Within r²SCAN, calcium tantalum oxynitride (space group Pmc21, #26) is found to have a theoretical least direct gap of 2.06 eV and a theoretical band gap with spin-orbit coupling of 1.96 eV. As measured, CaTaO2N (alloy, Pnma) has a band gap of 2.44 eV. As measured, CaTaO2N (orthorhombic perovskite, Pnma) has a band gap of 2.4 eV (powder, diffuse reflectance).
Within HSE06, Na2TiGeS5 (space group Cmc21, #36) is found to have a theoretical least direct gap of 2.14 eV and a theoretical band gap with spin-orbit coupling of 2.14 eV.
Within HSE06, calcium monoaluminate (space group P6322, #182) is found to have a theoretical least direct gap of 5.08 eV, a density of 2.81 g/cm³ and an energy above competing phases of 127 meV/atom. When CaAl2O4 (P21/c) is measured, the density is 2.98 g/cm³ (printed as relative density).
Within HSE06, Nb3SeCl7 (space group P3m1, #156) is found to have a theoretical least direct gap of 1.66 eV and a theoretical band gap with spin-orbit coupling of 1.66 eV.
chalcopyrite BeSnAs2 was studied in HSE06, where its theoretical least direct gap equals 1.51 eV.
Within HSE06, Tl3In2Br5 (space group C2/m, #12) is found to have a theoretical least direct gap of 2.12 eV, a theoretical band gap with spin-orbit coupling of 1.97 eV and a theoretical least direct gap with spin-orbit coupling of 1.97 eV.
Within HSE06, LaAgSe2 (space group P212121, #19) is found to have a theoretical least direct gap of 2.38 eV and a theoretical band gap with spin-orbit coupling of 2.37 eV.
Within HSE06, Ca4GeSe5 (space group I4, #79) is found to have a theoretical least direct gap of 2.97 eV and a theoretical band gap with spin-orbit coupling of 2.78 eV.
Within HSE06, LiHF2 (space group R-3m) is found to have a theoretical least direct gap of 10.72 eV and a theoretical band gap with spin-orbit coupling of 10.66 eV.
NiAl2S4 (space group Imma, #74) was studied in HSE06, where its theoretical least direct gap equals 1.83 eV.
TlAsClF3 (space group P-1, #2) was studied in HSE06, where its theoretical least direct gap equals 5.09 eV, its theoretical band gap with spin-orbit coupling equals 4.75 eV and its theoretical least direct gap with spin-orbit coupling equals 4.97 eV.
BaCu2MnCl8 (space group C2/m, #12) was studied in r²SCAN+U+rVV10, where its theoretical least direct gap equals 0.20 eV.
FrRa2Zn2F9 (space group R3m, #160) was studied in HSE06, where its theoretical least direct gap equals 6.97 eV, its theoretical band gap with spin-orbit coupling equals 6.42 eV and its theoretical least direct gap with spin-orbit coupling equals 6.42 eV.
La2PdIrO6 (space group Pnma) was studied in r²SCAN, where its theoretical least direct gap equals 0.51 eV.
Within HSE06, CsAgSe4 (space group P212121, #19) is found to have a theoretical least direct gap of 2.11 eV and a theoretical band gap with spin-orbit coupling of 2.05 eV. In the lab, CsAgSe4 (P212121) shows a band gap of 1.63 eV (optical diffuse reflectance).
Within HSE06, Bi(SO3)F (space group P21/m, #11) is found to have a theoretical least direct gap of 4.68 eV, a theoretical band gap with spin-orbit coupling of 3.56 eV and a theoretical least direct gap with spin-orbit coupling of 3.58 eV.